Computed values

In the lab, CsF (Fm-3m) at ambient pressure shows a heat capacity of 51.1 J/(mol K) (298 K) and a standard entropy of 92.8 J/(mol K) (298.15 K, evaluated compilation). DFT (PBEsol) gives NaCl-type cesium fluoride (CsF) (at 3 gigapascals) a heat capacity at 300 K under constant pressure of 49.18 J/(mol K) and an entropy at 298.15 K of 85.60 J/(mol K). DFT (PBEsol) gives the scandium yttrium gallium nitride ScYGaN3 (P3m1, No. 156) a heat capacity at 300 K under constant pressure of 122.58 J/(mol K), an entropy at 298.15 K of 119.76 J/(mol K) and a directionally averaged long-wavelength refractive index of 3.133. When Ca (Fm-3m) is measured, the heat capacity is 26.3 J/(mol K) (273 to 373 K) and the standard entropy is 41.42 J/(mol K) (α, 298.15 K). DFT (PBE) gives fcc Ca (Fm-3m) a heat capacity at 300 K under constant pressure of 25.70 J/(mol K) and an entropy at 298.15 K of 42.87 J/(mol K). When PbSe (Fm-3m) is measured, the heat capacity is 50.2 J/(mol K) and the standard entropy is 97.9 J/(mol K) (clausthalite, 298 K). DFT (PBE) gives B1 lead selenide (PbSe) a heat capacity at 300 K under constant pressure of 52.56 J/(mol K) and an entropy at 298.15 K of 106.02 J/(mol K). In experiments on AlSb (F-43m) at ambient pressure, the heat capacity is 48.4 J/(mol K) (273 K) and the standard entropy is 15.53 cal/(mol K) (298 K). DFT (PBEsol) gives AlSb (F-43m) (at 6 GPa) a heat capacity at 300 K under constant pressure of 44.60 J/(mol K) and an entropy at 298.15 K of 65.78 J/(mol K). DFT (PBEsol) gives ordered Sn0.875Si0.125 (P-43m, No. 215) a heat capacity at 300 K under constant pressure of 23.88 J/(mol K) and an entropy at 298.15 K of 41.17 J/(mol K). DFT (PBEsol) gives Mg2PI (R-3m) a heat capacity at 300 K under constant pressure of 95.84 J/(mol K), an entropy at 298.15 K of 137.68 J/(mol K) and a directionally averaged long-wavelength refractive index of 2.749. DFT (PBEsol) gives Sn3PbTe4 (Pm-3m) a heat capacity at 300 K under constant pressure of 204.72 J/(mol K) and an entropy at 298.15 K of 412.16 J/(mol K). Experimentally, ZrC (B1, Fm-3m) at ambient pressure has a heat capacity of 37.8 J/(mol K). Experimentally, ZrC (Fm-3m) at ambient pressure has a standard entropy of 7.96 cal/(mol K) (single crystal, 298.15 K). PET-OMAD-S (machine-learned potential) predicts that B1 zirconium carbide (ZrC) (at 6 gigapascals) (remark: doubtful: the result may have an error that comes from the set-up or the analysis) has a heat capacity at 300 K under constant pressure of 37.64 J/(mol K) and an entropy at 298.15 K of 33.28 J/(mol K). Measurements on Sr (Fm-3m) find a heat capacity of 26.8 J/(mol K) (fcc, 293 K) and a standard entropy of 54.4 J/(mol K) (298 K). DFT (PBE) predicts that face-centered cubic strontium (Sr) (remark: doubtful: the result may have an error that comes from the set-up or the analysis) has a heat capacity at 300 K under constant pressure of 25.33 J/(mol K) and an entropy at 298.15 K of 53.83 J/(mol K). DFT (PBEsol) predicts that AgInTe2 (I-42d) has a heat capacity at 300 K under constant pressure of 97.56 J/(mol K) and an entropy at 298.15 K of 189.44 J/(mol K).